DFT results

With r²SCAN+rVV10, we obtain for Sr3AlSb3 (Cmce) a distance to the convex hull of 0.0 meV/atom, an atomisation energy per atom of 3.64 eV atom⁻¹, a theoretical density of 4.56 g/cm^3 and a SOC-corrected formation energy of -1.076 eV atom⁻¹. In the lab, Sr3AlSb3 (Cmce) shows a density of 4.58 g/cm³ (theoretical density from unit cell).
With DFT-r2SCAN, we obtain for GdLuO3 (#62) a percent change in lattice parameter a per 1% change in volume of 0.20, an axial strain εb (%) at a volume strain of 1% of 0.52 and an axial strain εc (%) at a volume strain of 1% of 0.28.
With DFT-r2SCAN, we obtain for LiTi2CoIr2Al2 (P-4m2) an electric field gradient asymmetry η at the cobalt nucleus of 0.00, a magnitude of CQ(Co) of 0.663 MHz, a maximum cobalt nuclear quadrupole resonance (NQR) frequency of 0.142 MHz, a principal EFG component Vzz at the Al site of 0.19 ×10²¹ V/m², an electric field gradient asymmetry η at the aluminum nucleus of 0.73 and a magnitude of CQ(Al) of 0.676 MHz.
Calculations on zircon-type ScVO4 (#141) with DFT-r2SCAN yield a mean CLTE (1000 K) of 7.4 ppm/°C.
With DFT-r2SCAN, we obtain for Mg3In12Bi (#123) an In 5s projected DOS at the Fermi level (states/eV per In atom) of 0.12, an In 5p projected DOS at the Fermi level (states/eV per In atom) of 0.31, a Bi 6s projected DOS at the Fermi level (states/eV per Bi atom) of 0.042 and a Bi 6p projected DOS at the Fermi level (states/eV per Bi atom) of 0.62.
With DFT-r2SCAN, we obtain for Mg5Pd6Bi (Cmmm) a volume-normalized absorption cross section of a small nanosphere in water (400–700 nm) of 27 μm²/μm³ and a volume-normalized absorption cross section of a small nanosphere in water (700–1350 nm) of 4.2 μm²/μm³.
Calculations on B8 AlP with vdW-DF3-opt1 yield an average DOS within approximately ±0.4 eV of the Fermi level of 0.184 states/eV per atom.
Calculations on spinel ZnGa2O4 (#227) with DFT-HSE06 (remark: without LO-TO splitting) yield a highest Γ-point phonon frequency of 716 cm-1. Experimentally, it has a highest zone-centre phonon of 706 cm⁻¹ (powder, Raman).
With DFT-r2SCAN, we obtain for LaCeVN4 (#63) a closest V–N contact distance of 1.78 angstrom, a closest Ce–N contact distance of 2.12 angstrom and a closest La–N contact distance of 2.56 angstrom.
Calculations on CaCu (P63/mmc) with r²SCAN+rVV10 yield a ⟨V_Bader⟩(Ca) of 25.4 Å3 and a ⟨V_Bader⟩(Cu) of 27.0 Å3.
Calculations on LiGe2N3 (#36) (calculated at 600 K) with DFT-r2SCAN yield a lattice contribution to the thermal conductivity parallel to a of 18 W m-1 K-1, a LTC along the b-axis of 23 W m-1 K-1 and a κ_lat (c axis) of 27 W m-1 K-1.
With r²SCAN+U, we obtain for Sr3FeSn2O9 (#164) a plasma frequency of 1.43 eV, a square root of the mean-square Fermi velocity of 3.89 ×10⁵ m/s, a ρλ of 95.9 ×10⁻¹⁶ Ω m², a minimum plasma frequency of 0.91 eV, a maximum plasma energy ħω_p of 1.63 eV and a resistivity × MFP along the best axis of 74.2 ×10⁻¹⁶ Ω m².
With DFT-r2SCAN, we obtain for BaNiZn (#62) a CIELAB lightness L* of 76, a CIELAB a* of 1, a CIELAB b* of 4 and a C* of 4.
With DFT-r2SCAN, we obtain for La2RhAl3 (#194) an unscreened free-electron (Drude) plasma energy of 3.02 eV, a lowest unscreened intraband plasma energy over electric-field directions of 2.88 eV, a lowest plasmon energy ħω_pl of 13.34 eV, a percentage of solar radiation absorbed by an opaque slab of 42 %, a luminous transmittance of a 10 nm thick film of 18 % and a bandwidth of hyperbolic dispersion of 0.00 eV.
With DFT-r2SCAN, we obtain for Hf2RhGa2 (C2/m) a CIELAB lightness L* of 77, a CIELAB a* of 2, a CIELAB b* of 6 and a C* of 6.
With r²SCAN+rVV10, we obtain for ordered Mg0.8Cd0.2Se (11-23) (#160) (remark: may be polar) a specific surface energy of 0.71 J m⁻².
With DFT-HSE06, we obtain for MgCd3SeTe3 (P3m1) (+0.75% uniaxial strain along [11-20]) a mean transverse strain ε_trans of -0.251 %.
With DFT-r2SCAN, we obtain for Hf4Co4Ge7 (#139) a net magnetic moment μ of 0.00 μB/atom.
With r²SCAN+rVV10, we obtain for Li2Tl3Br5 (#71) a formation enthalpy of -1.25 eV atom⁻¹.
With DFT-r2SCAN, we obtain for Mn2NiRhN (#123) an unscreened free-electron (Drude) plasma energy of 3.59 eV, a lowest unscreened intraband plasma energy over electric-field directions of 3.29 eV, a lowest plasmon energy ħω_pl of 9.03 eV, a percentage of solar radiation absorbed by an opaque slab of 41 %, a luminous transmittance of a 10 nm thick film of 21 % and a bandwidth of hyperbolic dispersion of 0.00 eV.
With DFT-r2SCAN, we obtain for Fe5Si3 (Cmmm) a formation enthalpy of -0.21 eV atom⁻¹. In the lab, Fe5Si3 (P63/mcm) shows a formation enthalpy of -245 kJ/mol (298 K).
Calculations on CrNbO4 (#12) with r²SCAN+U yield an elastic constant C46 of -4.7 GPa.
With DFT-r2SCAN, we obtain for ordered MoSn1.5Si0.5 (#42) a lowest optical phonon frequency at Γ (imaginary shown as negative) of 109.6 cm-1.
With r²SCAN+rVV10, we obtain for Ba3Ta2S7 (I4/mmm) a reflectivity at 450 nm of 29 %, a reflectivity at 550 nm of 22 %, a reflectivity at 633 nm of 16 % and a reflectivity at 650 nm of 15 %.